Q: What does r2SCAN with HSE06 band edges give for an iron dopant on a tin site in orthorhombic ZnSn2O5 in No. 63 (remark: further charges may be stable)?
A: The no-phonon line energy for hole trapping by the defect in charge state -1 is 1.64 eV.

Task: estimate the PBEsol+SOC result for rhombohedral chromium(III) selenide in No. 167.
Answer: magnetization M 1.20 Bohr magnetons per atom

Q: What does DFT-r2SCAN give for V3Mo3Ru in P21/m?
A: The E_f is -0.18 eV per atom.

Q: What does r2SCAN+U give for orthorhombic Ca3Fe2O7 in No. 36?
A: The shortest Fe–O bond length is 1.91 angstrom and the shortest Ca–O bond length is 2.28 angstrom.

Q: What does DFT-r2SCAN give for a neutral vacancy on the oxygen sublattice in rhombohedral Ba3Lu4O9 in No. 146 (9b site (0.11, 0.76, 0.47), under O-rich conditions)?
A: The unrelaxed defect formation energy is 6.72 eV and the ΔM_tot is 0.0 μ_B.

Q: What does DFT-r2SCAN give for hexagonal FeIr5 in No. 189?
A: The bulk elastic modulus is 326 GPa.

Task: estimate the DFT-r2SCAN result for trigonal TiGe3C4 in No. 156.
Answer: harmonic average of the effective mass of holes over crystal directions 0.499 m₀

Task: estimate the r2SCAN+U result for orthorhombic WO(PO4) in No. 19.
Answer: magnetization M 0.14 Bohr magnetons per atom

Q: What does DFT-r2SCAN give for ZrTiPd2 in P4/mmm (-1.5% biaxial strain in the (001) plane)?
A: The electronic density of states near the Fermi level (within about 0.2 eV) is 0.874 states/eV per atom, the ⟨v_F⟩ is 3.907 10⁵ m/s, the strain energy per atom is 4.377 meV atom⁻¹ and the direction-averaged in-plane stress σ_ip (positive for tension) is -2.617 GPa.

Task: estimate the DFT-HSE06 result for monoclinic Bi2AsS2 in No. 12.
Answer: calculated lowest direct bandgap 0.68 eV, bandgap calculated with spin–orbit coupling (SOC) 0.12 eV and calculated minimum direct band gap with spin-orbit coupling 0.12 eV

Q: What does DFT-HSE06 give for cubic mercury sulfide in No. 221?
A: The V/N is 20.1 Å³/atom.
As measured, HgS (F-43m) has a volume of 25.05 Å³/atom (diffraction).

Task: estimate the DFT-r2SCAN result for monoclinic Rb4P2S6·6H2O in No. 14.
Answer: calculated electronic band gap 3.83 eV

Q: What does DFT-r2SCAN give for rhombohedral Rh2AgB in No. 166?
A: The spectral width of the hyperbolic regime is 0.00 eV and the mean ε2 over 800–2500 nm (interband only, no Drude term) is 28.

Task: estimate the DFT-r2SCAN result for trigonal SrSn(AsO4)2 in No. 147.
Answer: electron density-of-states effective mass 0.44 m₀, effective density of states in the conduction band at 300 K 7.4e+18 cm⁻³, energy difference between the first and second conduction bands 2.31 eV, hole eff. mass 4.6 m₀, effective hole mass for density of states calculations 7.0 m₀ and effective density of states for holes at T = 300 K 4.6e+20 cm⁻³

Task: estimate the r2SCAN+rVV10 result for tetragonal LaCoSi in No. 129.
Answer: vibrational free energy F_vib at T = 50 K 38 meV atom⁻¹, vibrational free energy F_vib at T = 100 K 35 meV atom⁻¹, vibrational free energy F_vib at T = 200 K 19 meV atom⁻¹, vibrational free energy F_vib at T = 298 K -7 meV atom⁻¹, vibrational free energy F_vib at T = 600 K -128 meV atom⁻¹ and vibrational free energy F_vib at T = 1000 K -347 meV atom⁻¹

Task: estimate the PET-MAD-S 1.6 (machine-learned potential) result for tetragonal KNaZn2Bi2 in No. 99.
Answer: E_f -0.32 eV per atom